Computed values

ordered Mg0.2Zn0.8Se [P3m1, no. 156] by a hybrid's calculation of manganese's light (HSE06 ΔSCF on r2SCAN+U's structure, scaled to measurement) → Mn²⁺ photoluminescence (PL) energy 2.114 eV
CdBe2Se3 [Fdd2] by a hybrid's calculation of manganese's light (HSE06 ΔSCF on r2SCAN+U's structure, scaled to measurement) → Mn²⁺ photoluminescence (PL) energy 2.09 eV
Zn2SiO4 [I-42d] by a hybrid's calculation of manganese's light (HSE06 ΔSCF on r2SCAN+U's structure, scaled to measurement) → Mn²⁺ photoluminescence (PL) energy 2.299 eV
CaCTeO5 [Pbca, no. 61] by a hybrid's calculation of manganese's light (HSE06 ΔSCF on r2SCAN+U's structure, scaled to measurement) → Mn²⁺ photoluminescence (PL) energy 2.274 eV
Ba2Ca(BO3)2 [C2/m, no. 12] by a hybrid's calculation of manganese's light (HSE06 ΔSCF on r2SCAN+U's structure, scaled to measurement) → Mn²⁺ photoluminescence (PL) energy 2.051 eV
MgP2O6 [C2/c, no. 15] by a hybrid's calculation of manganese's light (HSE06 ΔSCF on r2SCAN+U's structure, scaled to measurement) → Mn²⁺ photoluminescence (PL) energy 2.066 eV
MgZnGaS3Cl [P2/c, no. 13] by a hybrid's calculation of manganese's light (HSE06 ΔSCF on r2SCAN+U's structure, scaled to measurement) → Mn²⁺ photoluminescence (PL) energy 1.66 eV
TlMgF3 [P63/mmc, no. 194] by a hybrid's calculation of manganese's light (HSE06 ΔSCF on r2SCAN+U's structure, scaled to measurement) → Mn²⁺ photoluminescence (PL) energy 2.23 eV